Simulation summary

- AcCuO3 [Pm-3m, no. 221]: r²SCAN linear response, Monte Carlo antiferromagnetic ordering temperature T_N from linear-response exchange parameters 549 K
- CaFe2S4 [Cccm, no. 66]: r²SCAN linear response, Monte Carlo antiferromagnetic ordering temperature T_N from linear-response exchange parameters 646 K
- perovskite NdCuO3 [Pnma]: r²SCAN linear response, Monte Carlo antiferromagnetic ordering temperature T_N from linear-response exchange parameters 732 K
- Fe3RhF12 [R-3c, no. 167], transition: Néel: r²SCAN+U linear response, Monte Carlo antiferromagnetic ordering temperature T_N from linear-response exchange parameters 227 K
- CaFe2Se4 [Cmmm]: r²SCAN linear response, Monte Carlo antiferromagnetic ordering temperature T_N from linear-response exchange parameters 559 K
- LiFe2F6 [P4_2nm, no. 102]: r²SCAN linear response, Monte Carlo antiferromagnetic ordering temperature T_N from linear-response exchange parameters 197 K; vs observed: Néel temperature = 105 K (by neutron diffraction, on a powder)
- Cs2CoPdF6 [P4/mmm, no. 123], transition: Néel: r²SCAN linear response, Monte Carlo antiferromagnetic ordering temperature T_N from linear-response exchange parameters 470 K
- LaAc3Fe4O12 [R32, no. 155]: r²SCAN linear response, Monte Carlo antiferromagnetic ordering temperature T_N from linear-response exchange parameters 706 K
- Li4MnGaAs3 [Pmmn], transition: Néel: r²SCAN linear response, Monte Carlo antiferromagnetic ordering temperature T_N from linear-response exchange parameters 291 K
- Ni2MnSe3 [P6_3/mmc, no. 194]: r²SCAN linear response, Monte Carlo antiferromagnetic ordering temperature T_N from linear-response exchange parameters 586 K
- RuOF [Pmn21], transition: Néel: r²SCAN linear response, Monte Carlo antiferromagnetic ordering temperature T_N from linear-response exchange parameters 66 K
- SmFeN2 [P3_121, no. 152]: r²SCAN linear response, Monte Carlo antiferromagnetic ordering temperature T_N from linear-response exchange parameters 1668 K